strontianite (SrCO3) (Pnma): calculated and measured properties

### Formation energy
| source | value | notes |
|---|---|---|
| PBE0 | -2.378 eV/atom | calculated |
| PBEsol | -2.37 eV/atom | calculated |
| PBE | -2.288 eV/atom | calculated |
| r2SCAN | -2.464 eV/atom | calculated |
| LDA | -2.6 eV/atom | calculated |
| BEEF-vdW, with its ensemble's spread | -2.335 eV/atom | calculated |
| revPBE+D3 | -2.293 eV/atom | calculated |
| HSE06 | -2.366 eV/atom | calculated |
| r²SCAN0 | -2.492 eV/atom | calculated |
| PET-OMat (a learned potential that was trained on PBE), at its own relaxed structure and not DFT's | -2.281 eV/atom | calculated |
| r²SCAN+D3 | -2.498 eV/atom | calculated |
| the RPA on formation and cohesion (on r²SCAN's orbitals) | -2.47 eV/atom | calculated |
| rVV10 | -2.422 eV/atom | calculated |
| MACE-MPA-0 (a learned potential that was trained on PBE), at its own relaxed structure and not DFT's | -2.226 eV/atom | calculated |
| expt. | -1220.1 kJ/mol, or -2.5291 eV/atom | formation enthalpy, 298 K |

### Volume
| source | value | notes |
|---|---|---|
| revPBE+D3 | 13.19 Å³/atom | calculated |
| HSE06 | 13.12 Å³/atom | calculated |
| PET-OMat (a learned potential that was trained on PBE), at its own relaxed structure and not DFT's | 13.51 Å³/atom | calculated |
| optB86b-vdW | 12.85 Å³/atom | calculated |
| r²SCAN0 | 12.77 Å³/atom | calculated |
| HSE06+D3 | 12.65 Å³/atom | calculated |
| vdW-DF-cx | 12.79 Å³/atom | calculated |
| r²SCAN+D3 | 12.74 Å³/atom | calculated |
| RPBE | 14.21 Å³/atom | calculated |
| PBEsol | 12.78 Å³/atom | calculated |
| r2SCAN | 12.91 Å³/atom | calculated |
| PBE | 13.43 Å³/atom | calculated |
| BLYP | 13.92 Å³/atom | calculated |
| PBE0 | 13.09 Å³/atom | calculated |
| expt. | 12.95 Å³/atom | diffraction |
| expt. | 12.84 Å³/atom | diffraction |
| expt. | 12.76 Å³/atom | diffraction |

### Bulk modulus
| source | value | notes |
|---|---|---|
| AM05, Reuss's bound, as under hydrostatic pressure | 55.6 GPa | calculated |
| BLYP, Reuss's bound, as under hydrostatic pressure | 51.9 GPa | calculated |
| revPBE | 50.1 GPa | calculated |
| r2SCAN | 65 GPa | calculated |
| rVV10, Reuss's bound, as under hydrostatic pressure | 62 GPa | calculated |
| vdW-DF2 | 60.1 GPa | calculated |
| vdW-DF2, Reuss's bound, as under hydrostatic pressure | 57.9 GPa | calculated |
| AM05 | 58.3 GPa | calculated |
| PBE0 | 61.1 GPa | calculated |
| RPBE, Reuss's bound, as under hydrostatic pressure | 46.9 GPa | calculated |
| r²SCAN+rVV10 | 68.9 GPa | calculated |
| HSE06 | 60.9 GPa | calculated |
| rev-vdW-DF2, Reuss's bound, as under hydrostatic pressure | 59.8 GPa | calculated |
| LDA | 73 GPa | calculated |
| expt. | 59 GPa | strontianite (aragonite type), single crystal, 298 K, adiabatic, aggregate from single-crystal stiffnesses, Brillouin spectroscopy |
| expt. | 64 GPa | Brillouin scattering |
| expt. | 58 GPa | strontianite, diamond-anvil direct volume measurement |
| expt. | 62 GPa | powder, high-pressure X-ray diffraction |

### Static dielectric constant
| source | value | notes |
|---|---|---|
| r2SCAN | 7.11 | calculated |
| PBEsol | 7.685 | calculated |
| expt. | 8.85 | - |
| expt. | 8.9 | - |

### Highest zone-center phonon (calculated without LO-TO splitting)
| source | value | notes |
|---|---|---|
| PBEsol | 1541 cm⁻¹ | calculated |
| r2SCAN | 1558 cm⁻¹ | calculated |
| expt. | 1546 cm⁻¹ | 298 K, Raman spectroscopy |

### Longitudinal speed of sound
| source | value | notes |
|---|---|---|
| r2SCAN | 5.37 km/s | calculated |
| expt. | 5.3 km/s | isotropic average from Brillouin elastic constants |

### Heat capacity at 300 K
| source | value | notes |
|---|---|---|
| r²SCAN, quasi-harmonic to first order, at constant pressure, with the electrons' part, if any | 84 J/(K mol SrCO3) | calculated |
| expt. | 81.4 J/(mol K) | heat capacity, 298 K |
| expt. | 19.46 cal/(mol K) | heat capacity, strontianite, 298 K |
| expt. | 84.32 J/(mol K) | heat capacity, 298 K |
| expt. | 84.3 J/(mol K) | heat capacity, strontianite, 298.15 K |

### Density
| source | value | notes |
|---|---|---|
| PBE | 3.65 g/cm³ | calculated |
| r2SCAN | 3.8 g/cm³ | calculated |
| HSE06+D3 | 3.88 g/cm³ | calculated |
| PBEsol | 3.838 g/cm³ | calculated |
| r²SCAN+rVV10 | 3.87 g/cm³ | calculated |
| HSE06 | 3.74 g/cm³ | calculated |
| expt. | 3.7 g/cm³ | 288 to 298 K |
| expt. | 3.736 g/cm³ | strontianite, 298 K |
| expt. | 3.785 g/cm³ | orthorhombic |